Calculated properties

Calculations on orthorhombic FeSeS (Pmn2₁) with PET-OMAD-S (machine-learned potential) yield a transverse speed of sound in a polycrystal of 4.168 km/s and an elastic Debye temperature of 562.6 K. Calculations on rhombohedral FeRuBi₂O₆ (R3) (+0.8% uniaxial deformation along [0001]) with PBE yield a calculated band gap of 0.00 eV. With PBE, we obtain for the (11-20) surface of rhombohedral NbZrSi₂ (R-3m) (7.4 Å thick layer) a surface energy of 1.83 J/m2. With r2SCAN+rVV10, we obtain for monoclinic SnZrK₂Te₄ (C2/c) a volume of 37.7 Å³/atom. With HSE06@PBE, we obtain for the (10-10) surface of hexagonal Ga₃PAs₂ (P6₃mc) (6.8 Å thick layer) a surface electron affinity of 3.54 eV. With PBEsol, we obtain for trigonal NiRhRu₂ (P3m1) a lowest optical phonon at the zone centre (negative if imaginary) of 119.0 cm⁻¹, a resistivity from phonons at 300 K (in the basal plane) of 11.25 μΩ cm, a resistivity from phonons at 300 K (along c) of 13.92 μΩ cm, an electron-phonon coupling constant λ of 0.448 and an electrons' mean free path at 300 K of 5.296 nm. Calculations on antifluorite Mg2Sn (Fm-3m) (+3% biaxial strain in the (001) plane) with r2SCAN yield a lowest optical phonon at the zone centre (negative if imaginary) of 177.8 cm⁻¹. With HSE06, we obtain for trigonal AlBNP (P3m1) (-0.5% uniaxial deformation along [1-100]) a calculated smallest direct gap of 2.193 eV. Calculations on orthorhombic TeSeO₄ (Cmc2₁) with r2SCAN, static, by perturbation theory yield a powder-averaged static d of 3.12 pm/V and a largest static d for like polarisations of 6.87 pm/V. With r2SCAN+U, we obtain for tetragonal FeMn₂O₆ (P-42₁m) a largest atomic moment of 3.46 μB, a magnetisation of 0.55 T and a lead of parallel spins over the best other order of -29 meV per magnetic atom. With PBE+D3(BJ), we obtain for an isolated sheet of monoclinic ordered InSe₀.₅S₀.₅ (Cm) (2-layer) a cleavage energy of 0.31 J/m2. Calculations on hexagonal YMn₆Sn₆ (Y166) (P6/mmm) with r2SCAN yield a density of 7.35 g/cm³, an energy above competing phases of 4 meV/atom, a cohesive energy of 3.50 eV/atom and a states at Fermi level of 0.63 per eV per atom. Calculations on hexagonal Tl₃BO₃ (thallium(I) orthoborate) (P6₃/m) with HSE06 yield a calculated least direct gap of 2.27 eV. With isotropic Eliashberg theory in PBEsol, we obtain for cubic RhYH₃ (Pm-3m) a superconducting temperature by isotropic Eliashberg theory of 1.9 K. Calculations on orthorhombic AlGaInSb₃ (Imm2) with HSE06@PBE yield a calculated smallest direct gap of 0.874 eV. Calculations on rhombohedral TiHf₂N₂Cl₂ (R3m) with r2SCAN+rVV10, for the best-conducting or the mean polarisation yield an energy of the lowest plasmon for the best-conducting or the mean polarisation of 3.54 eV. Calculations on B2 AlPt (Pm-3m) with LDA yield a calculated band gap of 0.00 eV. In experiments on AlPt (cubic chiral B20 (FeSi type), P213), the band gap is 0 eV (metallic, no gap). With r2SCAN, we obtain for BaHf2O5 (Cmmm) a density of 8.46 g/cm³, an energy above competing phases of 100 meV/atom and a cohesive energy of 7.23 eV/atom. Calculations on alpha-magnesium antimonide (at 2 GPa) with PBEsol (remark: doubtful: the gap is so narrow that the bands may be crossed or inverted) yield a calculated band gap of 0.10 eV. When Mg3Sb2 (hexagonal, P-3m1) at ambient pressure is measured, the band gap is 0.82 eV. Calculations on hexagonal AlBaSi (P-6m2) (same cell size and shape as BaAlGe) with RPBE yield a density of states within about 0.2 eV of the Fermi level of 0.544 states/eV per atom and a mean Fermi velocity of 4.308 10⁵ m/s. Calculations on full-Heusler SnNi₂Hf (Fm-3m) with PET-OMAD-S (machine-learned potential) yield a bulk modulus of 156 GPa. With r2SCAN+rVV10, we obtain for KCu3Se3 (Pm-3n) a volume of 21.8 Å³/atom. With PET-OMat-S+D3(BJ) (machine-learned potential), we obtain for an isolated sheet of orthorhombic chromium(II) iodide (4-layer) a cleavage energy of 0.27 J/m2. With LDA, we obtain for scheelite-type barium molybdate (I4₁/a) a volume of 15.7 Å³/atom. Experimentally, it has a volume of 16.67 Å³/atom (298 K, diffraction). With MS2, we obtain for the neutral point defect Hᵢ in hexagonal Ga₂CaP₂ (P6₃/mmc) (vs. pure elements, 30 atoms/cell) (remark: doubtful: it includes the strain energy of another functional's geometry) a formation energy of 1.65 eV. With r2SCAN+rVV10, we obtain for monoclinic HfSe₂I₂ (C2/m) a static dielectric constant of 7.9. With r2SCAN, we obtain for cubic Pd₄ThGe₁₂ (Im-3) a formation energy of -0.24 eV/atom. Calculations on tetragonal ordered Zn₀.₅Cd₀.₅Te (P-4m2) with PBEsol yield a hole mass (harmonic mean over directions) of 0.156 m_e, a shear modulus (Hill average) of 18.07 GPa, a Young's modulus (Hill average) of 47.89 GPa, an elastic constant C11 of 74.08 GPa and an elastic constant C12 of 24.45 GPa. Calculations on an isolated sheet of ZrMo₂O₈ (zirconium molybdate) (under an in-plane biaxial strain of +2%) with r2SCAN yield a mean in-plane stress, positive in tension of 1.664 N/m. Calculations on rhombohedral NiSr₂Ba₂O₅ (R-3m) with r2SCAN+U yield a largest atomic moment of 1.70 μB, a magnetisation of 0.14 T and a lead of parallel spins over the best other order of 0.0 meV per magnetic atom. With PBE, we obtain for rhombohedral RbK₃SeO₄ (R3m) a density of 2.692 g/cm³, a mean distance to the nearest neighbour of 2.187 Å, a lattice constant a of 7.760 Å, a lattice constant c of 12.27 Å and a mean distance from the O site to its first shell of neighbours of 1.904 Å. Calculations on rhombohedral IrTlO₃ (R-3) with vdW-DF3-opt2 yield a volume of 15.9 Å³/atom.